Computed values

* L10 titanium monoaluminide, +2% [110] uniaxial strain: DFT-PBEsol length of lattice vector a 2.812 Å, cell parameter along the c axis 4.020 Å, crystal density 3.912 g cm⁻³, nearest-neighbor distance averaged over all atoms 2.808 Å, minimum distance from Al to its nearest neighbors 2.808 Å, longest Al bond length in the first coordination shell 2.846 Å [lab value: TiAl (tetragonal P4/mmm): a = 2.826, c = 4.074 Å (phase in multiphase Dy-doped Ti-Al alloy, XRD Rietveld refinement); unstrained TiAl (γ, tetragonal, P4/mmm): density 3.84 g/cm³]
* B2 AuZn in Pm-3m, at 10 GPa: DFT-PBEsol length of lattice vector a 3.064 Å, crystal density 15.15 g cm⁻³, nearest-neighbor distance averaged over all atoms 2.653 Å, minimum distance from Zn to its nearest neighbors 2.653 Å, longest Zn bond length in the first coordination shell 2.653 Å, relative volume variation -5.701 % [lab value: AuZn (B2 (CsCl type), Pm-3m) at ambient pressure: a = 3.146 Å]
* TaMoSe4 in P-6m2, Bi substituting for Se (next to 3 Mo), 1 in 16: rev-vdW-DF2 length of lattice vector a 3.387 Å, cell parameter along the c axis 13.01 Å, average distance from the dopant site to its 3 nearest neighbors 2.890 Å, per-atom volume change ΔV/V0 1.175 %
* TiWCo4 in F-43m, no. 216: DFT-PBE length of lattice vector a 6.619 Å, crystal density 10.71 g cm⁻³, nearest-neighbor distance averaged over all atoms 2.471 Å, mean nearest-neighbour (NN) distance of cobalt for a coordination number of 6 2.340 Å
* Ni6GeSi in P4/mmm, no. 123: DFT-PBE length of lattice vector a 3.543 Å, cell parameter along the c axis 7.086 Å
* hcp La in P63/mmc: DFT-PBEsol length of lattice vector a 3.657 Å, cell parameter along the c axis 5.942 Å, crystal density 6.703 g cm⁻³, nearest-neighbor distance averaged over all atoms 3.645 Å [lab value: La (α, hexagonal, P63/mmc): density 6.19 g/cm³ (293 K)]
* rock-salt NbC in Fm-3m, at 5 GPa: DFT-PBEsol length of lattice vector a 4.426 Å, crystal density 8.039 g cm⁻³, nearest-neighbor distance averaged over all atoms 2.213 Å, minimum distance from C to its nearest neighbors 2.213 Å, longest C bond length in the first coordination shell 2.213 Å, relative volume variation -1.498 % [lab value: NbC (face-centred cubic, Fm-3m) at ambient pressure: density 7.85 g/cm³ (theoretical density); NbC (fcc, Fm-3m) at ambient pressure: a = 4.47 Å (298 K)]
* GaAl3N4 in P-4m2, no. 115: DFT-PBEsol length of lattice vector a 3.119 Å, cell parameter along the c axis 8.795 Å, crystal density 4.010 g cm⁻³, nearest-neighbor distance averaged over all atoms 1.901 Å, minimum distance from Al to its nearest neighbors 1.892 Å, longest Al bond length in the first coordination shell 1.900 Å
* T2-MgAl2C2 in P-3m1, -3% uniaxial strain along [11-20]: DFT-PBEsol length of lattice vector a 3.382 Å, cell parameter along the c axis 5.798 Å, crystal density 3.024 g cm⁻³, nearest-neighbor distance averaged over all atoms 2.073 Å, minimum distance from Al to its nearest neighbors 1.983 Å, longest Al bond length in the first coordination shell 2.211 Å [lab value: unstrained MgAl2C2 (P-3m1): a = 3.377, c = 5.817 Å (298 K, diffraction)]
* ScInN2 in R3m, no. 160: DFT-PBEsol length of lattice vector a 3.483 Å, cell parameter along the c axis 16.85 Å, crystal density 5.286 g cm⁻³, nearest-neighbor distance averaged over all atoms 2.101 Å, minimum distance from Sc to its nearest neighbors 2.075 Å, longest Sc bond length in the first coordination shell 2.102 Å
* H3TeCCl3 in P21/c, no. 14, -1% [010] uniaxial strain: r²SCAN+D3(BJ) length of lattice vector a 10.32 Å, lattice parameter b 6.258 Å, cell parameter along the c axis 10.63 Å, crystal density 2.808 g cm⁻³, nearest-neighbor distance averaged over all atoms 1.749 Å, minimum distance from Cl to its nearest neighbors 2.380 Å [lab value: H3TeCCl3 (P21/c): a = 10.307 Å (crystal structure determination, on the paper's own axes)]
* NaNCO in R3m, no. 160: DFT-PBEsol length of lattice vector a 3.608 Å, cell parameter along the c axis 15.10 Å, crystal density 1.902 g cm⁻³, nearest-neighbor distance averaged over all atoms 1.511 Å [lab value: a = 3.576, c = 15.1 Å, density 1.937 g/cm³ (F5_1 type)]
* rock-salt NaBr in Fm-3m, at 1.5 GPa: DFT-PBEsol length of lattice vector a 5.800 Å, crystal density 3.502 g cm⁻³, nearest-neighbor distance averaged over all atoms 2.900 Å, minimum distance from Br to its nearest neighbors 2.900 Å, longest Br bond length in the first coordination shell 2.900 Å, relative volume variation -5.728 % [lab value: NaBr (Fm-3m) at ambient pressure: density 3.205 g/cm³; NaBr (rock-salt, Fm-3m) at ambient pressure: a = 5.97 Å (298 K)]
* KYS2 in R-3m, no. 166, P = 2 GPa: DFT-PBEsol length of lattice vector a 3.945 Å, cell parameter along the c axis 21.37 Å, crystal density 3.322 g cm⁻³, nearest-neighbor distance averaged over all atoms 2.808 Å, minimum distance from S to its nearest neighbors 2.714 Å, longest S bond length in the first coordination shell 2.714 Å [lab value: KYS2 (α-NaFeO2 type, R-3m) at ambient pressure: a = 4.022 Å (X-ray diffraction)]
* cubic triiron tetraoxide, +1.2% [111] uniaxial strain: DFT-PBE (remark: not the ground state) length of lattice vector a 8.532 Å, crystal density 4.954 g cm⁻³, nearest-neighbor distance averaged over all atoms 1.979 Å, minimum distance from Fe to its nearest neighbors 1.938 Å, longest Fe bond length in the first coordination shell 2.082 Å, average transverse strain -0.353 % [lab value: unstrained Fe3O4 (inverse spinel, Fd-3m): density 5.2 g/cm³; unstrained Fe3O4 (magnetite, Fd-3m): a = 8.39 Å]
* TaSiC2 in P3m1, As substituting for C (next to 3 Si and 1 Ta), 12.5% As: DFT-PBEsol length of lattice vector a 3.256 Å, cell parameter along the c axis 5.629 Å, average distance from the dopant site to its 4 nearest neighbors 2.355 Å, per-atom volume change ΔV/V0 6.225 %
* Os in P63/mmc, at 3 GPa: DFT-PBEsol length of lattice vector a 2.722 Å, cell parameter along the c axis 4.301 Å, crystal density 22.89 g cm⁻³, nearest-neighbor distance averaged over all atoms 2.664 Å, minimum distance from Os to its nearest neighbors 2.664 Å, longest Os bond length in the first coordination shell 2.722 Å [lab value: Os (hcp, P63/mmc) at ambient pressure: a = 2.735, c = 4.319 Å (298 K), density 22.48 g/cm³ (293 K)]
* InAlN2 in R3m, no. 160, biaxially strained by +1.5% in the (0001) plane: DFT-PBEsol length of lattice vector a 3.350 Å, cell parameter along the c axis 16.28 Å, crystal density 5.344 g cm⁻³, nearest-neighbor distance averaged over all atoms 1.963 Å, minimum distance from N to its nearest neighbors 1.866 Å, longest N bond length in the first coordination shell 2.180 Å
* Sr2CuO2Br2 in I4/mmm: PBE+D3(BJ) length of lattice vector a 3.999 Å, cell parameter along the c axis 17.05 Å, crystal density 5.245 g cm⁻³, nearest-neighbor distance averaged over all atoms 2.480 Å, minimum distance from Sr to its nearest neighbors 2.613 Å, longest Sr bond length in the first coordination shell 2.613 Å [lab value: a = 3.991, c = 17.136 Å (diffraction)]
* LaIrSi3 in I4mm, no. 107: DFT-PBEsol length of lattice vector a 4.255 Å, cell parameter along the c axis 9.814 Å, crystal density 7.765 g cm⁻³, nearest-neighbor distance averaged over all atoms 2.524 Å [lab value: a = 4.282, c = 9.839 Å]
* aluminum monophosphide (AlP) in I-4m2, no. 119, Zn_Al, 1-in-16 doping, with -2% equibiaxial strain parallel to (001): DFT-PBEsol length of lattice vector a 3.790 Å, cell parameter along the c axis 5.590 Å, average distance from the dopant site to its 4 nearest neighbors 2.337 Å, per-atom volume change ΔV/V0 -0.080 %
* Lu2ScAlO6 in I4/m, no. 87, P = 8 GPa: DFT-r2SCAN length of lattice vector a 5.284 Å, cell parameter along the c axis 7.553 Å, crystal density 8.154 g cm⁻³, nearest-neighbor distance averaged over all atoms 1.945 Å, minimum distance from O to its nearest neighbors 1.802 Å, longest O bond length in the first coordination shell 2.290 Å
* cadmium monoxide (CdO) in Fm-3m, no. 225, biaxially strained by +1.5% in the (111) plane: DFT-PBEsol length of lattice vector a 4.712 Å, crystal density 8.158 g cm⁻³, nearest-neighbor distance averaged over all atoms 2.356 Å, minimum distance from Cd to its nearest neighbors 2.356 Å, longest Cd bond length in the first coordination shell 2.356 Å, lattice strain perpendicular to the (111) planes -1.641 % [lab value: unstrained CdO (Fm-3m): a = 4.695 Å (298 K); unstrained CdO (cubic, Fm-3m): density 8150 kg/m³ (298 K)]
* indium monophosphide (InP), biaxially strained by -1.5% in the (111) plane: DFT-PBEsol length of lattice vector a 5.834 Å, crystal density 4.880 g cm⁻³, nearest-neighbor distance averaged over all atoms 2.522 Å, minimum distance from In to its nearest neighbors 2.522 Å, longest In bond length in the first coordination shell 2.538 Å, lattice strain perpendicular to the (111) planes 0.940 % [lab value: unstrained InP (F-43m): density 4.79 g/cm³ (300 K); unstrained InP (zinc blende, F-43m): a = 5.86 Å (powder XRD)]
* monoclinic zirconium(IV) oxide: DFT-PBEsol length of lattice vector a 5.131 Å, lattice parameter b 5.215 Å, cell parameter along the c axis 5.297 Å, crystal density 5.856 g cm⁻³, nearest-neighbor distance averaged over all atoms 2.084 Å, β angle of the conventional unit cell 99.59 deg [lab value: a = 5.147, b = 5.205, c = 5.319 Å (powder XRD, on the paper's own axes), density 5.89 g/cm³ (monoclinic, 298 K)]
* magnesium aluminium oxide spinel in Fd-3m, no. 227, P = 4.5 GPa: DFT-PBEsol length of lattice vector a 8.045 Å, crystal density 3.629 g cm⁻³, nearest-neighbor distance averaged over all atoms 1.913 Å, minimum distance from O to its nearest neighbors 1.911 Å, longest O bond length in the first coordination shell 1.927 Å, relative volume variation -2.212 % [lab value: MgAl2O4 (spinel, Fd-3m) at ambient pressure: a = 8.08 Å (299 K, X-ray diffraction), density 3.58 g/cm³ (transparent ceramic)]
* LaZn5 in P6/mmm, no. 191: DFT-PBEsol length of lattice vector a 5.366 Å, cell parameter along the c axis 4.192 Å, crystal density 7.400 g cm⁻³, nearest-neighbor distance averaged over all atoms 2.688 Å [lab value: a = 5.427, c = 4.225 Å (CaCu5 type)]
* α-molybdenum diboride in P6/mmm, no. 191, P = 8 GPa: DFT-PBEsol length of lattice vector a 2.997 Å, cell parameter along the c axis 3.248 Å, crystal density 7.728 g cm⁻³, nearest-neighbor distance averaged over all atoms 1.944 Å, minimum distance from Mo to its nearest neighbors 2.373 Å, longest Mo bond length in the first coordination shell 2.373 Å [lab value: MoB2 (AlB2 (C32) type, P6/mmm) at ambient pressure: a = 3.05 Å (boron-deficient, near 70 at.% B, X-ray diffraction); MoB2 (AlB2 type, P6/mmm) at ambient pressure: density 7.78 g/cm³ (X-ray density)]
* diplatinum silicide (Pt2Si) in I4/mmm, no. 139: DFT-r2SCAN length of lattice vector a 3.947 Å, cell parameter along the c axis 5.959 Å, crystal density 14.96 g cm⁻³, nearest-neighbor distance averaged over all atoms 2.473 Å, minimum distance from Si to its nearest neighbors 2.473 Å, longest Si bond length in the first coordination shell 2.473 Å [lab value: a = 3.933, c = 5.91 Å, density 15.196 g/cm³ (α, ZrH2 type, at 34 at.% Si, X-ray density)]
* Pd2CuAl in P-6m2, no. 187, P = 4 GPa: DFT-r2SCAN length of lattice vector a 2.773 Å, cell parameter along the c axis 16.52 Å, crystal density 9.157 g cm⁻³, nearest-neighbor distance averaged over all atoms 2.535 Å, average distance from the Pd site to its 12 nearest neighbors 2.733 Å
* CdZn2Se2Te in P3m1, no. 156: DFT-PBEsol length of lattice vector a 4.192 Å, cell parameter along the c axis 10.29 Å, crystal density 5.604 g cm⁻³, nearest-neighbor distance averaged over all atoms 2.493 Å
* BaAlGeH in P3m1, no. 156: DFT-PBEsol length of lattice vector a 4.330 Å, cell parameter along the c axis 5.100 Å, crystal density 4.771 g cm⁻³, nearest-neighbor distance averaged over all atoms 2.148 Å, minimum distance from Al to its nearest neighbors 1.741 Å, longest Al bond length in the first coordination shell 1.741 Å [lab value: a = 4.344 Å (295 K, powder X-ray diffraction)]